First-principles data

Formula  Symmetry  System  Theory  Remark  Result  experiment
phi-Mn₃Al₁₀  -  dilute limit of As doping  r2SCAN  it replaces Al  enthalpy of solution at saturation 1.47 eV; solute misfit volume 0.8 Å³ per solute atom  -
wurtzite cadmium selenide  P6₃mc  substitutional Zr on the Cd site (ZrCd)  HSE06  further charges may be stable  (+2/+1) level relative to the valence band maximum 1.47 eV; (+2/+1) level's depth below the conduction band minimum 0.11 eV  -
FePdSi  P4/nmm  -  r2SCAN  -  ħω_p 2.66 eV; rms Fermi velocity ⟨v_F²⟩^(1/2) 4.06 ×10⁵ m/s; product of electrical resistivity ρ and carrier mean free path λ 34.7 ×10⁻¹⁶ Ω m²; smallest intraband plasma frequency 2.34 eV; highest plasma frequency ω_p in any direction 2.80 eV; best-axis ρλ 30.7 ×10⁻¹⁶ Ω m²  -
rhombohedral cesium strontium fluoride  R3̄c  -  r2SCAN  -  calculated minimum vertical gap between the valence and conduction bands 7.27 eV  -
orthorhombic Y₄Sb₃Se  Cmmm  -  r2SCAN+rVV10  -  bulk modulus K 69 GPa  -
orthorhombic W₄C₃  Cmmm  -  vdW-DF2  -  mean density of states in a window of roughly ±0.2 eV centred on E_F 0.360 states/eV per atom  -
ZrPt2S2Se4  Cm  sheet, 1 layer  rVV10  -  E_f -0.61 eV per atom  -
orthorhombic CsGd₂Ag₃Te₅  Cmcm  -  r2SCAN+rVV10  -  Curie–Weiss temperature -11 K  -
hexagonal Zr₆ZnAs₂  P6̄2m  -  r2SCAN  -  absolute value of eQV_zz/h at the arsenic nucleus 14.3 MHz; frequency of the uppermost As NQR line 7.17 MHz  -
orthorhombic Rh₂RuTe₆  Pbca  -  r2SCAN+rVV10  -  crystal density 8.85 g cm⁻³; decomposition energy (negative if stable) 24 meV per atom; cohesion energy 4.14 eV per atom; density of states at the Fermi level 0.65 per eV per atom  -
cubic barium zirconate (110) on top of cubic indium phosphide (110)  -  -  r2SCAN+rVV10 with HSE06 band edges  -  hole barrier from BaZrO₃ into InP -2.57 eV; electron barrier from InP into BaZrO₃ 0.730 eV  -
Nb8Fe  R-3  -  r2SCAN+rVV10  -  average volume per atom 17.1 A^3/atom  -
rhombohedral Au₄Al₂Sn  R3̄m  -  r2SCAN  -  spectral width of the hyperbolic regime 0.00 eV; interband ε_2 averaged over 800–2500 nm 64  -
monoclinic Zr₆C₅  C2/m  -  r2SCAN  -  hydrogen adsorption energy calculated with the r²SCAN functional -1.16 eV  -
rhombohedral K₃Tm₃US₈  R3̄m  -  r2SCAN+rVV10 shifted to the HSE06 gap  4f levels left out  direct-transition absorption onset at α = 1 × 10⁴ cm⁻¹ 2.82 eV; calculated absorption edge offset above E_g 0.07 eV; direct-transition absorption onset at α = 10 × 10⁴ cm⁻¹ 4.69 eV; absorption coefficient at 589 nm from direct transitions 0.00 per μm; η_max of an ideal 0.5 μm thick solar cell (direct transitions only) 4.2 %  -
orthorhombic rhodium vanadate  Cmcm  temperature: 300, grain: 50, mass of: Rh, mass: 204.0  Boltzmann equation in r2SCAN+U, with Rh's mass set to 204  -  fraction of κ_L due to wave-like tunneling at 300 K from the r2SCAN+U Boltzmann transport equation with one element's atomic mass altered 0.35 %; τ_4ph⁻¹/τ_tot⁻¹ of heat-carrying modes (300 K, BTE, r²SCAN+U, modified mass for one element) 3.8 %; mean free path above which phonons carry half of the heat at 300 K (Boltzmann transport equation, r²SCAN+U, altered mass for one element) 187.0 nm; κ_L along a at 300 K (r2SCAN+U BTE, one element's mass changed) 29.54 W/(m·K); lattice thermal conductivity along the b axis at 300 K (BTE, r2SCAN+U) with the atomic mass of one element modified 28.86 W/(m·K); c-axis lattice thermal conductivity at 300 K from the Boltzmann transport equation in r2SCAN+U with the atomic mass of one element modified 47.56 W/(m·K)  -
Cu2CdO2  I41/amd  -  r2SCAN+U+rVV10  -  average volume per atom 12.4 A^3/atom  -
cubic KYPd₆Se₈  Pm3̄  -  r2SCAN  -  E_f -0.74 eV per atom  -
monoclinic Ag₅Al₇  P2/m  substitutional Si on the Al site (SiAl) (next to 7 Ag and 5 Al), 1/14 substitution  r2SCAN  -  mean density of states in a window of roughly ±0.4 eV centred on E_F 0.306 states/eV per atom  -
tetragonal ZnIn₂SnSb₄  I4̄2m  temperature: 600 K  r2SCAN+rVV10  -  median heat-carrier MFP 94 nm; median heat-carrier speed 1.9 km/s; κ-weighted median phonon relaxation time 45 ps  -
AlB2-type yttrium diboride  P6/mmm  -  r2SCAN  -  average volume per atom 12.1 A^3/atom  volume 12.12 Å³/atom (diffraction)
triclinic SrAg₂GeSeS₃  P1  -  r2SCAN  -  highest infrared-active longitudinal optical mode frequency 403 cm^-1  -
TaNiSi  F-43m  -  HSE06  -  average volume per atom 14.8 A^3/atom  -
orthorhombic TiMoGe  Pmmn  -  r2SCAN  -  calculated band-gap energy 0.00 eV  -
PbTi4(PO4)6  R-3  electrons  HSE06+SOC  The electrons are so heavy that they may hop rather than move in bands, which the calculation assumes  Seebeck coefficient S at T = 600 K and doping concentration 1e+18 cm⁻³ -885 uV/K; Seebeck coefficient S at T = 600 K and doping concentration 1e+19 cm⁻³ -687 uV/K; Seebeck coefficient S at T = 600 K and doping concentration 1e+20 cm⁻³ -489 uV/K; Seebeck coefficient S at T = 600 K and doping concentration 1e+21 cm⁻³ -291 uV/K  -
K2GeCl6  I4/m  -  r2SCAN  -  mean electronic dielectric constant ε_∞ 2.826; n_∞ (orientational average) 1.681  -
monoclinic AgPtF₅  C2/c  -  HSE06+SOC  -  intrinsic carrier concentration at 900 K 2e+16 cm⁻³  -
rhombohedral bismuth selenide (0001)/tetragonal potassium azide (100)  -  -  r2SCAN+rVV10  -  work per unit area to separate the interface into two free surfaces 0.223 J/m2; shortest nearest-neighbour distance across the interface 3.19 Å; potential step due to the interface dipole -0.0209 eV  -
tetragonal TiPd₅Cu₂  I4/mmm  -  r2SCAN  -  absorption cross section per unit volume of a small sphere in water from 400 to 700 nm 10 μm²/μm³; absorption cross section per unit volume of a small sphere in water from 700 to 1350 nm 2.6 μm²/μm³  -
tetragonal MnHfTiO₆  P4₂nm  -  HSE06  -  size of the largest magnetic moment inside any manganese atomic sphere 2.64 μ_B  -
triclinic InVO(PO₄)  P1̄  -  r2SCAN+U  -  energy above hull (E_hull) 0.0 meV per atom; crystal density 4.93 g cm⁻³  -
MnPd6In  Cmcm  -  PBEsol  -  average volume per atom 15.0 A^3/atom  -